hcp Mg (P63/mmc): theory against experiment

Heat capacity at 300 K. Calculations give 24.47 J/(K mol Mg) with DFT-LDA, 24.64 J/(K mol Mg) with DFT (PBE), 24.49 J/(K mol Mg) with DFT (PBEsol) and 24.38 J/(K mol Mg) with PET-OMAD-S (machine-learned potential). Measurements give 24.89 J/(mol K) (heat capacity, near room temperature), 24.9 J/(mol K) (heat capacity, 293 to 324 K, mean over temperature range), 24.79 J/(mol K) (heat capacity, hcp, 293 K) and 25 J/(mol K) (heat capacity, 300 K).

Bulk modulus. Calculations give 38.5 GPa with PBE0, 32.2 GPa with vdW-DF2, 40 GPa with DFT-LDA, 39.4 GPa with MS2, 36.3 GPa with DFT (PBE), 34.7 GPa with revPBE, 40.1 GPa with r²SCAN0, 41.8 GPa with r²SCAN+D3, 38.3 GPa with HSEsol, 39.8 GPa with r2SCAN meta-GGA, 39.4 GPa with RPA, on the r²SCAN structure, 37.5 GPa with HSE06 hybrid DFT, 35.5 GPa with vdW-DF3-opt2 and 41.2 GPa with OFR2. Measurements give 36 GPa (polycrystal, 293 K), 35.6 GPa (polycrystal), 35.4 GPa (isothermal) and 35 GPa (hcp, 298 K).

Melting point. Calculations give 935.5 K with DFT (PBEsol) and 1043 K with r2SCAN meta-GGA. Measurements give 923 K (99.8% Mg) and 924 K (approximate).

C13. Calculations give 20.7 GPa with PBE0, 21.4 GPa with DFT (PBE), 21.3 GPa with r²SCANh, 20.7 GPa with rVV10, 20.1 GPa with AM05, 20.13 GPa with EAM (force field), 22 GPa with HSE06 hybrid DFT, 23.48 GPa with DFT-LDA, 21 GPa with revTPSS, 21.4 GPa with r²SCAN+D4, 21.7 GPa with DFT (PBEsol), 19.7 GPa with vdW-DF2, 20.6 GPa with rev-vdW-DF2 and 21.26 GPa with r2SCAN meta-GGA. Experiment gives 21.4 GPa (single crystal, 298 K, adiabatic, ultrasonic pulse).

Mean speed of sound. Calculations give 3.93 km/s with r2SCAN meta-GGA. Experiment gives 3.409 km/s (Debye average of CRC Handbook measured speeds).

C66. Calculations give 24.7 GPa with MS2, 18.1 GPa with HSE06 hybrid DFT, 19.7 GPa with r2SCAN meta-GGA, 21 GPa with r²SCAN+D3, 16.5 GPa with rVV10, 23.1 GPa with PBE0, 18.1 GPa with B3LYP, 18.3 GPa with DFT-LDA, 21.6 GPa with HSE06+D3, 20.3 GPa with r²SCANh, 17.4 GPa with AM05, 18.9 GPa with revTPSS, 16.7 GPa with DFT (PBE) and 17.5 GPa with DFT (PBEsol). Experiment gives 16.8 GPa (hcp, single crystal).

Entropy at 300 K. Calculations give 31.29 J/(K mol Mg) with DFT-LDA, 32.13 J/(K mol Mg) with DFT (PBE), 31.42 J/(K mol Mg) with PET-OMAD-S (machine-learned potential) and 31.52 J/(K mol Mg) with DFT (PBEsol). Experiment gives 32.69 J/(mol K) (standard entropy, 298 K).

Highest zone-center phonon (calculated without LO-TO splitting). Calculations give 232 cm⁻¹ with vdW-DF2, 244.9 cm⁻¹ with PET-OMat-S (machine-learned potential), 260 cm⁻¹ with PBE0, 261.9 cm⁻¹ with PBE+D3, 265.3 cm⁻¹ with r2SCAN meta-GGA, 255.4 cm⁻¹ with DFT (PBE), 254.5 cm⁻¹ with DFT (PBEsol), 260 cm⁻¹ with HSE06 hybrid DFT, 252 cm⁻¹ with PBEsol, harmonic, on the crystal relaxed again in that, 264 cm⁻¹ with r²SCAN, harmonic, 292 cm⁻¹ with HSE06+D3, 259.4 cm⁻¹ with DFT-LDA, 277 cm⁻¹ with PW91 and 264 cm⁻¹ with HSEsol. Experiment gives 7.23 THz, or 241 cm⁻¹ (hcp, 290 K, Γ3+ mode, from force-constant fit to measured phonon data).

C12. Calculations give 27.75 GPa with DFT-LDA, 26.1 GPa with HSE06 hybrid DFT, 23.79 GPa with vdW-DF2, 31.2 GPa with revPBE+D3, 28.76 GPa with EAM (force field), 19.12 GPa with PET-OMat-S (machine-learned potential), 27.14 GPa with DFT (PBEsol), 32.3 GPa with OFR2, 29.7 GPa with HSE06+D3, 30.4 GPa with PBE+D3, 23.7 GPa with PBE0, 26.29 GPa with DFT (PBE), 31.2 GPa with r²SCAN+D3 and 28.11 GPa with r2SCAN meta-GGA. Experiment gives 24.9 GPa (single crystal).

Longitudinal speed of sound. Calculations give 5.856 km/s with vdW-DF2, 6.039 km/s with revPBE, 6.017 km/s with DFT (PBEsol), 5.979 km/s with MACE-MPA-0 (machine-learned potential), 5.853 km/s with PET-OMAD-S (machine-learned potential), 6.062 km/s with PET-MAD-S 1.6 (machine-learned potential), 6.245 km/s with r2SCAN meta-GGA, 5.917 km/s with DFT (PBE), 5.641 km/s with BLYP, 5.691 km/s with PET-OMat-S (machine-learned potential), 6.026 km/s with DFT-LDA, 5.976 km/s with MEAM (force field) and 5.666 km/s with EAM (force field). Measurements give 5790 m/s, or 5.79 km/s (ultrasonic), 5.77 km/s (ultrasonic) and 5.74 km/s (ultrasonic).